Laboratory data

formula, source, unit cell volume [Å³]
"SrAl12O19 (P63/mmc, Z = 2)", measured, 590.8
"AgH8C6BrN2 (P21/c, Z = 4, 293 K, diffraction)", measured, 816.6
"Cs2Cd3Te4 (Ibam, 36 atoms per cell, diffraction)", measured, 1335
"Pr (α, hexagonal, P63/mmc, 4 atoms per cell)", measured, 138.2
"Sc2InRu (P4/mmm, 4 atoms per cell, 293 K, diffraction)", measured, 76.92
"Pd25Ge9 (P-3, Z = 1, X-ray diffraction)", measured, 495.9
"NdS (NaCl type, Fm-3m, Z = 4)", measured, 186.7
"LaC2 (β, cubic KCN type, Fm-3m, 12 atoms per cell, high-temperature phase)", measured, 217.2
"Ho2Ru2O7 (Fd-3m, 88 atoms per cell, diffraction)", measured, 1043
"Cs2PtCl4 (Cmcm, 28 atoms per cell, diffraction)", measured, 1050
"ZrO2 (fluorite, Fm-3m, Z = 4)", measured, 131.1
"Sr3Li4Ge2N6 (C2/m, 30 atoms per cell, diffraction)", measured, 388.3
"AgAuF4 (I4/mcm, Z = 4, diffraction)", measured, 362.8
"Pd (cubic, Fm-3m, 4 atoms per cell, 300 K)", measured, 58.46
"LaRu2 (Fd-3m, Z = 8, diffraction)", measured, 467.8
"Pr3Tl (Pm-3m, 4 atoms per cell, diffraction)", measured, 119.5